Simulation summary

Crystal & Space group & System & Functional & Remark & Result & experimental value \\
\hline
GaPO₃S & P1, triclinic & - & DFT-HSE06 & - & calculated band gap 5.16 eV & - \\
calcium zinc neptunium oxide (CaZnNp₂O₈) & Cmmm, orthorhombic & - & DFT-HSE06 & - & calculated band gap 3.22 eV & - \\
intermetallic Ce₅AgSn₃ & P6₃/mcm, hexagonal & - & DFT-r2SCAN & - & site moments (Sn) -0.11 μB & - \\
amorphous Si55Ca36Mg9 oxide & - & - & r2SCAN+rVV10 & a learned potential made the glass & harmonic heat capacity (500 K) 0.928 J/(g K); harmonic heat capacity (600 K) 0.976 J/(g K) & - \\
TmPO4 & I41/amd & - & HSEsol & - & isotropic shear modulus 77.3 GPa; isotropic Young's modulus 201 GPa; isotropic Poisson's ratio 0.302; elastic constant C11 318 GPa; elastic constant C12 36.0 GPa; elastic constant C13 110 GPa & Young's modulus = 162 GPa (polycrystal, 98% dense), Poisson's ratio = 0.303 (polycrystal, 98% dense) \\
Cr2Te4O11 & P21/c & (100) surface, ending in O over Te, O and O & r2SCAN+U & - & surface energy 0.74 J/m² & - \\
Cu₂HgSiTe₂Se₂ & C2, monoclinic & calculated at 300 K & r2SCAN+rVV10 & - & cubic forces at classical thermal displacements percent of harmonic 23; four phonon percent of heat carrying phonons scattering 23; tunnelling percent of conductivity 6 & - \\
NaBa₄Lu₃H₆O₆ & R3̄, rhombohedral & - & r2SCAN+U ΔSCF, scaled to measurement & - & estimated energy of Ce³⁺'s lowest 4f-5d absorption 2.20 eV & - \\
intermetallic SrScSn & P4/nmm, tetragonal & - & DFT-r2SCAN & - & absorption of a small sphere in water (400 to 700 nm) 16 μm²/μm³; absorption of a small sphere in water (700 to 1350 nm) 3.6 μm²/μm³ & - \\
fcc aluminum(111) on top of tetragonal potassium tetrafluoroaluminate (102), lattice match 3 & - & - & r2SCAN+rVV10 & this method failed a lab check: work of separation & work of separation 0.198 J/m² & - \\
yttrium gallium oxide (Y₃GaO₆) & Cmc2₁, orthorhombic & - & DFT-r2SCAN & - & nearest neighbours (Ga–O) 1.83 Å; nearest neighbours (Y–O) 2.19 Å & - \\
intermetallic Zr₃Ta₃FeGa₂ & P6̄2m, hexagonal & - & DFT-r2SCAN & - & quadrupole coupling size (Ga) 36.0 MHz; highest NQR line (Ga) 18.0 MHz & - \\
C12H8N2Te4 & P-1 & at 1 GPa & rVV10 & - & volume 12.6 Å³ per atom & - \\
Hf(Se₂O₅)(SeO₄) & Cc, monoclinic & - & DFT-r2SCAN & - & distance to the next valence band 0.00 eV & - \\
Ba3Th2PuN6 & C2/m & - & DFT-r2SCAN & - & energy of formation -1.30 eV per atom & - \\
Mn₂Ir₂Co₂GaSi & P4̄m2, tetragonal & - & PBEsol+DMFT & - & largest lasting moment of a d shell in the paramagnet 3.584 μB; largest instantaneous moment of a d shell 3.739 μB & - \\
barium strontium hafnium sulfide (BaSrHfS₄) & I4mm, tetragonal & - & r2SCAN+rVV10 shifted to the HSE06 gap & - & refractive index at long wavelengths 2.48; electronic permittivity 6.14; refractive index at 589 nm 2.70; birefringence at long wavelengths 0.031; birefringence at 589 nm 0.041; onset of direct absorption at 1 per μm 1.94 eV & - \\
Re₃Te₄Cl & P1̄, triclinic & - & r2SCAN+rVV10 & - & electrons per atom (filled shells, Cl 3p) 5.5; band centre from the valence band top (filled shells, Cl 3p) -3.24 eV & - \\
intermetallic ScMg₃Cu₄ & P4/mmm, tetragonal & - & DFT-r2SCAN & - & interband ε2 (0.5 eV) 86; interband ε2 (0.75 eV) 61; interband ε2 (1 eV) 29; interband ε2 (1.25 eV) 17; interband ε2 (1.5 eV) 14; interband ε2 (2 eV) 14 & - \\
Y₃InAs₂Te₂ & P6₃/mmc, hexagonal & - & DFT-r2SCAN & - & density 5.70 g/cm³; energy above competing phases 29 meV/atom; cohesive energy 4.60 eV/atom; states at Fermi level 0.10 per eV per atom & - \\
CuGa₃As₂Se₂ & P4̄m2, tetragonal & - & DFT-r2SCAN & - & bulk modulus 71 GPa & - \\
a-Fe₇₈Zr₁₀B₁₂ (at.%) & - & - & DFT-r2SCAN & a learned potential made the glass & density 7.36 g/cm³ & - \\
Sc₃Ir₃Ge₂Si & P6̄2m, hexagonal & - & DFT-r2SCAN & - & unscreened plasma energy of free electrons 4.36 eV; least unscreened plasma energy over polarisations 1.64 eV; lowest plasmon 19.73 eV; sunlight absorbed by an opaque piece 46 %; daylight through a 10 nm film 34 %; width of hyperbolic range 0.48 eV & - \\
intermetallic Y₂Pd₁₂Ga₇ & P3̄, trigonal & - & DFT-r2SCAN & - & states at the Fermi level per eV per atom of its element (Y 4d) 0.94; states at the Fermi level per eV per atom of its element (Pd 4d) 0.26; states at the Fermi level per eV per atom of its element (Ga 4s) 0.070; states at the Fermi level per eV per atom of its element (Ga 4p) 0.42 & - \\
non-crystalline Ge₃₈As₂₃Te₃₉ (at.%) & - & - & r2SCAN+rVV10 & a learned potential made the glass; this method failed its lab check; its conductivities tend to be low & Allen-Feldman thermal conductivity at 300 K 0.164 W/(m K); thermal diffusivity at 300 K 0.121 mm²/s & - \\
Sc4Pt3Ag & R-3m & W substituting for Sc (8-fold site), 1 in 16 & r2SCAN+SOC & - & density of states within about 0.4 eV of the Fermi level 0.636 states/eV per atom & - \\
Ba₃Ge₂B₆O₁₆ & P1̄, triclinic & - & GW (G0W0 from r2SCAN) & - & calculated least direct gap 7.73 eV; quasiparticle weight at valence top 0.80; quasiparticle weight at conduction bottom 0.85; calculated band gap with spin-orbit coupling 7.63 eV; calculated least direct gap with spin-orbit coupling 7.73 eV & - \\
MnF3 & Pbam & - & r2SCAN+U & - & energy above hull 13 meV/atom; density 3.33 g/cm³ & MnF3 (triclinic, distorted rhombohedral, P-1): density = 3.66 g/cm³ (powder, X-ray diffraction) \\
yttrium carbide (Y₄C₅) & Pbam, orthorhombic & (100) surface, Y-terminated, with C beneath & DFT-r2SCAN & - & surface energy 1.39 J/m² & - \\
hexagonal perovskite Ba₃TmRu₂O₉ & - & - & DFT-r2SCAN & - & bulk over shear modulus 2.17; longitudinal sound speed 5.52 km/s; transverse sound speed 2.95 km/s; mean sound speed 3.29 km/s; Debye temperature 404 K; minimum lattice thermal conductivity 1.1 W/(m K) & - \\
lithium nickel aluminum fluoride (LiNiAlF₆) & P4₂nm, tetragonal & - & r2SCAN+U & - & calculated least direct gap 5.50 eV & - \\
intermetallic CaAuAl & Pnma, orthorhombic & - & DFT-r2SCAN & - & highest phonon energy 35 meV & - \\